Simulation summary

compound, space group, case, method, remark, result, lab value
NaErS₂ (sodium erbium sulfide), R-3m, -, DFT-r2SCAN, -, elastic stiffness constant C11 121 GPa; elastic stiffness constant C12 29.8 GPa; elastic stiffness constant C13 25.1 GPa; elastic stiffness constant C33 75.3 GPa; elastic stiffness constant C44 29.0 GPa; elastic stiffness constant C14 5.2 GPa, -
Sn4BiAs2, P1, -, DFT-PBEsol, -, cell volume per atom 29.9 Å^3/atom, -
IrSF, P3m1, electrons, HSE06 + SOC, -, thermoelectric power (TEP) at 300 K with doping of 1e+18 per cubic centimetre -625 μV K⁻¹; thermoelectric power (TEP) at 300 K with doping of 1e+19 per cubic centimetre -428 μV K⁻¹; thermoelectric power (TEP) at 300 K with doping of 1e+20 per cubic centimetre -241 μV K⁻¹; thermoelectric power (TEP) at 300 K with doping of 1e+21 per cubic centimetre -106 μV K⁻¹, -
amorphous InGaZnO4, -, As on Ga's site, DFT-HSE06, this method failed its lab check; a learned potential made the glass; only 3 of 6 sites gave a value; often metastable, σ of ε(0/-1) − E_VBM over sites 0.25 eV, -
NiMnTe₄ (nickel manganese telluride), P2/m, -, r²SCAN + SOC, -, MAE density 1.40 MJ/m³; MCA energy 1.3 meV per magnetic atom; anisotropy field 13 T; magnetic hardness parameter 4.96; theoretical (BH)_max 14 kJ/m³; spin contribution to the magnetization 0.27 T, -
intermetallic Sr₂Ca₆Ru, Fm-3m, -, DFT-r2SCAN, -, imaginary dielectric function ε2 (interband only) at 0.5 eV 54; imaginary dielectric function ε2 (interband only) at 0.75 eV 29; imaginary dielectric function ε2 (interband only) at 1 eV 18; imaginary dielectric function ε2 (interband only) at 1.25 eV 14; imaginary dielectric function ε2 (interband only) at 1.5 eV 13; imaginary dielectric function ε2 (interband only) at 2 eV 7.7, -
Ta₂W₂CN₃, Pm, -, DFT-PBEsol, -, minimum optical phonon frequency ω_min at the Γ point (imaginary modes negative) 165.2 cm⁻¹; electron-phonon coupling constant λ 0.289; conduction-electron mean free path at 300 K 9.361 nm, -
intermetallic SrPd₂Bi₂, P2₁/m, -, r²SCAN+rVV10, -, ΔEf -0.63 eV atom⁻¹, -
rubidium hexachloroplumbate, P-3m1, on the lattice of Cs2PbCl6, PET-OMat-S (machine-learned potential), without LO-TO splitting, highest-frequency Γ mode without LO–TO splitting 244 cm⁻¹, -
LiInP₂Se₆, C2, -, DFT-HSE06, -, computed single-layer band gap 2.30 eV, -
Sr₂B₅O₉(OH), P2₁/c, -, DFT-r2SCAN, -, splitting of the top two valence bands 0.00 eV, -
intermetallic ZrVMn, Amm2, -, DFT-r2SCAN, -, Fermi-level density of states 0.97 per eV per atom, -
Cu₃TiTe₃Se, R3m, -, r²SCAN+rVV10, -, bulk elastic modulus 35 GPa, -
Cr₅B₃ (chromium boride), I4/mcm, "neutral chromium vacancy defect (v_Cr), site 4c at 0 0 0, Cr-rich", DFT-r2SCAN, -, unrelaxed defect formation energy 1.94 eV, -
intermetallic Ti₂TaPd₃, Cmmm, -, DFT-r2SCAN, -, electric field gradient Vzz at Ti 0.29 ×10²¹ V/m²; EFG asymmetry (Ti) 0.86; unsigned quadrupole coupling constant (QCC) of Ti 1.76 MHz; maximum titanium nuclear quadrupole resonance (NQR) frequency 0.347 MHz; electric field gradient Vzz at Ta -2.50 ×10²¹ V/m²; EFG asymmetry (Ta) 0.85, -
SrGa₂Te₄ (strontium gallium telluride), Cccm, p-type conduction, HSE06 + SOC, -, thermoelectric power (TEP) at 900 K with doping of 1e+18 per cubic centimetre 511 μV K⁻¹; thermoelectric power (TEP) at 900 K with doping of 1e+19 per cubic centimetre 437 μV K⁻¹; thermoelectric power (TEP) at 900 K with doping of 1e+20 per cubic centimetre 251 μV K⁻¹; thermoelectric power (TEP) at 900 K with doping of 1e+21 per cubic centimetre 105 μV K⁻¹, -
Rb2Pt3S4, Fmmm, holes, r²SCAN + SOC, -, maximum PF/τ at 300 K with a Seebeck coefficient of at least 100 μV/K in magnitude 6.9 ×10¹⁰ W/(m K² s), -
Y2Sc4AsS5, P1, -, HISS, -, cell volume per atom 19.1 Å^3/atom, -
Cs2Se, Pnma, (010) surface, r²SCAN+rVV10, -, surface energy 0.33 J/m², -
Pd₅B₂ (palladium boride), C2/c, -, DFT-r2SCAN, -, cell volume per atom 12.4 Å^3/atom, volume = 12.29 Å³/atom (diffraction)
intermetallic NiInSn, F-43m, -, DFT-r2SCAN, -, first-neighbor distance r(Ni–In) 2.67 angstrom; first-neighbor distance r(Ni–Sn) 2.67 angstrom, -
cubic cadmium sulphide, F-43m, -, "derived from AMSET without the carriers' screening of phonons (r²SCAN's bands fitted to HSE06's, with spin-orbit coupling), and from the phonons' Boltzmann equation (r²SCAN)", -, peak n-type ZT at 300 K with the calculated lattice thermal conductivity 0.0042, -
intermetallic Y₃Au₃Al₈, C2/m, -, DFT-r2SCAN, -, 4d orbital population per Y atom (occupied states) 2.3; centre of gravity of the occupied Y 4d states with respect to the Fermi energy -2.47 eV; 5d orbital population per Au atom (occupied states) 9.5; centre of gravity of the occupied Au 5d states with respect to the Fermi energy -5.82 eV; 3p orbital population per Al atom (occupied states) 2.3; centre of gravity of the occupied Al 3p states with respect to the Fermi energy -3.59 eV, -
Ni₇B₃ (nickel boride), P6₃mc, -, "phonons alone in r²SCAN, at 300 K", -, electron mean free path λ at 300 K (r2SCAN) 4.7 nm, -
ZnInAsTe, R3m, "indium-on-zinc antisite defect (In_Zn), in the growth that favours it most", r²SCAN+rVV10 with HSE06 band edges, -, charge-state +1 formation energy (EF at the VB maximum) -0.57 eV; charge-state 0 formation energy (EF at the VB maximum) 0.43 eV, -
ZrSnO₃ (zirconium tin oxide), R-3, -, G0W0 with spin-orbit coupling, -, computed energy band gap 3.66 eV, -
KB₄C₂N₃, Amm2, neutral nitrogen vacancy defect (v_N), DFT-r2SCAN, -, change in net magnetic moment per vacancy 1 μB, -
Ta₂ReS₂Se₄, P3m1, -, rev-vdW-DF2, -, R at 589 nm 30.49 %; refractive index at 589 nm 3.364; 589 nm extinction coefficient 0.559; refractive index at 193 nm 1.979; 193 nm extinction coefficient 2.218, -
lutetium niobate, Pban, -, SevenNet-0 (machine-learned potential), -, minimum optical phonon frequency ω_min at the Γ point (imaginary modes negative) 79.90 cm⁻¹, -
C₁₅H₁₁N₃O₄S, P2₁, -, r²SCAN+rVV10 shifted to the HSE06 gap, -, computed onset–gap separation (E_onset − E_gap) 0.02 eV; optical absorption edge at 10 μm⁻¹ (direct transitions only) 3.69 eV; α at 589 nm (direct transitions only) 0.00 per μm; photovoltaic efficiency limit of a 0.5 μm film from direct optical transitions 14.9 %, -
cinnabar mercury telluride, -, "hydrogen in an interstitial position (Hᵢ), in the growth that favours it most", r²SCAN+rVV10 with HSE06 band edges, -, charge-state +1 formation energy (EF at the VB maximum) 0.99 eV; charge-state -1 formation energy (EF at the VB maximum) 2.61 eV, -
As₄Te₃, R-3m, -, r²SCAN+rVV10, -, ⟨q_Bader⟩(As) 0.08 e; ⟨q_Bader⟩(Te) -0.11 e, -